Simulation summary

NiPd2Sb2 (Ibam)
functional: DFT (r2SCAN)
permittivity at 633 nm (ε1): -6.2
permittivity at 633 nm (ε2): 24

RaFeBr4 (I4122)
functional: r2SCAN+U+rVV10
distance to the next valence band of its spin: 0.77 eV

BaPdCuSi (R3m)
functional: DFT (r2SCAN)
field gradient Vzz (Si): 2.48 ×10²¹ V/m²
field gradient's asymmetry (Si): 0.00

BaIrZn2Al (P4/mmm)
functional: DFT (r2SCAN)
nearest neighbours (Ir–Al): 2.36 Å
nearest neighbours (Ir–Zn): 2.47 Å
nearest neighbours (Ba–Zn): 3.42 Å

CsCu2NbTe4 (Ama2)
functional: r2SCAN+rVV10
energy of formation: -0.59 eV/atom

samarium orthovanadate (SmVO4) (I41/amd)
functional: DFT (r2SCAN)
strongest infrared line: 790 cm-1
strongest infrared line's intensity: 2797 km/mol
total infrared intensity: 5690 km/mol
highest polar longitudinal frequency: 960 cm-1

CePu4O10 (I4/mmm)
functional: DFT (r2SCAN)
energy above hull: 9 meV/atom
cohesive energy: 6.62 eV/atom
density: 10.71 g/cm³
formation energy with spin-orbit coupling: -3.637 eV/atom

Ti5Ga2Te2 (Cmce)
functional: DFT (r2SCAN)
net moment: 0.00 μB/atom

largely disordered Sc3W on amorphous ZrO2
functional: DFT (r2SCAN)
remark: a learned potential made the glass; this method failed its lab check
effective work function: 3.453 eV

Ga2Al4Sb5As (Cm)
functional: DFT (r2SCAN)
mean electron mass: 0.20 m_e

amorphous In74Hf26 oxide
functional: r2SCAN+rVV10
remark: a learned potential made the glass
electronic dielectric constant: 4.40
static dielectric constant: 17.8

double perovskite Ca2AlNbO6, n-type carriers
functional: r2SCAN + spin-orbit coupling
highest power factor over relaxation time (300 K): 17 ×10¹⁰ W/(m K² s)
highest power factor over relaxation time (600 K): 35 ×10¹⁰ W/(m K² s)
highest power factor over relaxation time (900 K): 40 ×10¹⁰ W/(m K² s)

diniobium pentoxide (Nb2O5) (P1), O-site F (F_O), 1a position with (x, y, z) = (0.86, 0.31, 0.41)
functional: DD-RSH-CAM
remark: further charges may be stable
transition level above valence band (+1/0): 3.25 eV
transition level below conduction band (+1/0): 0.78 eV

Ti3VRu2 (P4/mmm)
functional: DFT (r2SCAN)
energy of formation: -0.59 eV/atom

Sc5B4N2H2 (R-3m)
functional: DFT (r2SCAN)
density: 3.75 g/cm³
energy above competing phases: 23 meV/atom
cohesive energy: 5.78 eV/atom
states at Fermi level: 0.28 per eV per atom

MgMn2O4 (Cm)
functional: r2SCAN+U shifted to the HSE06 gap
refractive index at 589 nm (at 24° from c): 2.21
refractive index at 589 nm (at 59° from a): 2.40
refractive index at 589 nm (along b): 2.42

Ba4Bi2O (I4mm), H at an interstitial site (H_i), Δμ at the growth limit of lowest defect ΔHf
functional: r2SCAN+rVV10 with HSE06 band edges
formation energy with Fermi level in mid gap: 1.00 eV

ScCu (Pnma)
functional: DFT (r2SCAN)
bulk modulus: 90 GPa

film of B1 MgO(100) on tetragonal Cu2ZnSnSe4(100)
functional: r2SCAN+rVV10 with HSE06 band edges
valence offset (film less substrate): -0.0935 eV
conduction offset (film less substrate): 5.84 eV

perovskite YTiO3 (Pnma)
functional: hybrid DFT (HSE06)
volume: 11.5 Å³/atom
experiment: volume 11.47 Å³/atom (127 K, diffraction)

zinc metavanadate (ZnV2O6) (C2), vanadium-site Mg (Mg_V), substituted fraction x = 1/8
functional: DFT (r2SCAN)
net spin moment of the cell: 1.001 μB
largest spin moment on one atom: 0.698 μB

Y9Mg5Ni4 (P4/mmm)
functional: DFT (r2SCAN)
permittivity at 633 nm (ε1): -2.6
permittivity at 633 nm (ε2): 14

ordered Mn8Si0.5Ge0.5 (C2/m)
functional: hybrid DFT (HSE06)
computed band gap: 0.00 eV

Mg2LaBiO6 (R-3)
functional: SevenNet-l3i5 (machine-learned potential)
remark: without LO-TO splitting
top optical phonon: 584 cm-1